First-principles data

DFT (PBEsol) predicts that MoRh (P2/m, No. 10) (on the lattice of NbRh) has a N(E) within ~0.2 eV of E_F of 0.821 states/eV per atom. HSE06 hybrid DFT predicts that a titanium-on-hafnium substitution (TiHf) in polar orthorhombic hafnium(IV) oxide (Pca21, No. 29) has a total magnetic moment in charge state +1 of 1 Bohr magnetons, a total magnetic moment in charge state 0 of 0 Bohr magnetons, a total magnetic moment in charge state -1 of 1 Bohr magnetons and a total magnetic moment in charge state -2 of 2 Bohr magnetons. r2SCAN+rVV10 gives orthorhombic platinum digermanide (010) on top of rhombohedral cuprous ferrite (01-12) (remark: this method failed a lab check: work of separation) a work of separation W_sep of 1.40 J/m2. r2SCAN+rVV10 shifted to the HSE06 gap predicts that Ba3CaU2S9 (P-3m1, No. 164) has a calculated absorption onset energy minus bandgap of 0.23 eV, a photon energy at which the direct absorption coefficient reaches 10 μm⁻¹ of 2.49 eV, an absorption coefficient at 589 nm from direct transitions of 0.00 per μm and a theoretical maximum power conversion efficiency of a 0.5 μm thick solar cell from direct absorption of 14.3 %. r2SCAN meta-GGA predicts that Mg6ZnIn2 (P42/mnm, No. 136) has a Zn 3d projected DOS at the Fermi level (states/eV per Zn atom) of 0.006, an In 5s projected DOS at the Fermi level (states/eV per In atom) of 0.080 and an In 5p projected DOS at the Fermi level (states/eV per In atom) of 0.42. r2SCAN meta-GGA predicts that Ti substituting for Ni at the NiGe(010)/Ge(001) interface (1.55×10¹⁴ per cm²) (remark: the Fermi level reaches a band edge; an idealized interface; this method failed its lab check) has an electron injection barrier at the contact of 0.35 eV and a valence-band Schottky barrier of 0.01 eV. Experimentally, C7H8N4S (P21) at ambient pressure has a volume of 10.49 Å³/atom (296 K, diffraction). rVV10 predicts that C7H8N4S (P21, No. 4) (at 2 GPa) has a volume of 8.7 A^3/atom. r2SCAN+rVV10 predicts that La2PBr2 (P-3m1, No. 164) has a modulus of rigidity (G) of 16.0 GPa, an E-modulus of 40.7 GPa, a negative ratio of transverse to axial strain of 0.27, a density ρ of 4.95 g/cm3, a bulk modulus B of 27.3 GPa and a universal elastic anisotropy (A_U) of 0.99. r2SCAN+rVV10 predicts that tetragonal titanium aluminide (110) on top of rhombohedral NaInS2(10-14) (remark: this method failed a lab check: work of separation) has a work of separation W_sep of 1.51 J/m2. r2SCAN meta-GGA predicts that CoIrIn4 (I422, No. 97) has a volume of 20.2 A^3/atom. HSE06 hybrid DFT predicts that Cs3Fe2S4 (Pnma) has a calculated minimum vertical gap between the valence and conduction bands of 2.75 eV. r2SCAN meta-GGA gives NpIr5P2 (Immm) an average QTAIM charge of Np of 1.75 e, an average QTAIM charge of Ir of -0.39 e and an average QTAIM charge of P of 0.09 e. r2SCAN+rVV10 gives amorphous Hf89Al11 oxynitride with 7% N (remark: a learned potential made the glass) a density ρ of 9.11 g/cm3. r2SCAN meta-GGA gives MgGaAlS4 (Imma, No. 74) a mean energy of the longitudinal polar phonons of 48 meV. r2SCAN+U+rVV10 predicts that K2MnBr6 (P21/c) has an electron DOS effective mass of 0.62 m₀, a 300 K effective density of conduction-band states N_C of 1.2e+19 cm^-3, an energy separation to the next conduction band of the same spin of 0.00 eV, an energy of the opposite-spin conduction band minimum above the CBM of 2.60 eV, an effective mass of holes of 1.8 m₀ and a hole density-of-states effective mass of 3.1 m₀. r2SCAN meta-GGA gives PrV2Al20 (Fd-3m, No. 227) a volume of 16.4 A^3/atom. r2SCAN meta-GGA gives ZrFe4Zn (F-43m, No. 216) a modulus of rigidity (G) of 50 GPa. r2SCAN meta-GGA gives the (10-10) surface of Ta2V3Si (P63/mmc) (ending in 2 Si over 2 V and, on the other side, ending in 2 V over Ta2V) an average surface formation energy of 2.70 J/m2 and an average isotropic surface stress (positive = tensile) of 2.3 N/m. HSE06 hybrid DFT gives HfRuCoSi (F-43m, No. 216) a volume of 14.1 A^3/atom. BEEF-vdW predicts that NbCoCu4 (F-43m, No. 216) (-3% biaxial strain in the (001) plane) has an energy relative to the unstrained structure of 22.98 meV/atom and a direction-averaged in-plane stress σ_ip (positive for tension) of -9.861 GPa. r2SCAN meta-GGA gives BeGeN2 (Pna21) a Ge quadrupolar coupling constant C_Q (absolute value) of 7.81 MHz and a highest-frequency Ge NQR line of 1.28 MHz. r2SCAN with HSE06 band edges predicts that sulfur on the zinc site (SZn) in Sr2ZnS3 (Pnma, No. 62) (in the growth that favours it most) (remark: further charges may be stable) has a defect formation energy ΔH_D,q (q = +2, E_F = E_V) of -0.08 eV, a defect formation energy ΔH_D,q (q = +1, E_F = E_V) of 0.67 eV, a defect formation energy ΔH_D,q (q = 0, E_F = E_V) of 1.33 eV, a defect formation energy ΔH_D,q (q = -1, E_F = E_V) of 2.84 eV and a defect formation energy ΔH_D,q (q = -2, E_F = E_V) of 4.57 eV. As measured, BN (hexagonal (h-BN), P63/mmc) has a smallest direct gap of 6.4 eV (film, 300 K, photocurrent spectroscopy). HSE06 hybrid DFT gives w-boron nitride (+2.25% shear strain between [11-20] and [1-100]) a calculated smallest direct gap of 9.816 eV, an energy relative to the unstrained structure of 3.951 meV/atom and a tangential stress of 9.645 GPa. PBE0 predicts that a carbon–hydrogen defect pair (C(O)–H(i)) in β-gallium sesquioxide has an E(1+/3+) - E_VBM of 2.71 eV and an E(1-/1+) - E_VBM of 3.00 eV. r2SCAN+rVV10 predicts that La6GeSe5 (C2/m, No. 12) has a volume of 28.6 A^3/atom. r2SCAN shifted to the HSE06 gap predicts that CsRbOsF6 (P312) has a real part of the refractive index at 589 nm with the electric field perpendicular to c of 1.46 and a n (E ∥ c, λ = 589 nm) of 1.45. DFT (PBEsol) gives TiIr2Ga (P4/mmm) a minimum optical phonon frequency ω_min at the Γ point (imaginary modes negative) of 72.45 1/cm. r2SCAN meta-GGA gives Ca2Ir2Al (C2/c) a maximum ρλ over the transport axes of 29.9 ×10⁻¹⁶ Ω m². vdW-DF3-opt2 predicts that haydeeite (Cu3Mg(OH)6Cl2) has a spin moment of copper of 0.62 Bohr magnetons. DFT (PBEsol) gives InCrFCl2 (P4/mmm) a bulk elastic modulus of 53 GPa. r2SCAN+rVV10 gives BiSc3O6 (P21/c) a formation energy per atom of -3.23 eV atom⁻¹. r2SCAN meta-GGA gives Mg2RhAl6 (P-3m1) a maximum ρλ over the transport axes of 20.5 ×10⁻¹⁶ Ω m².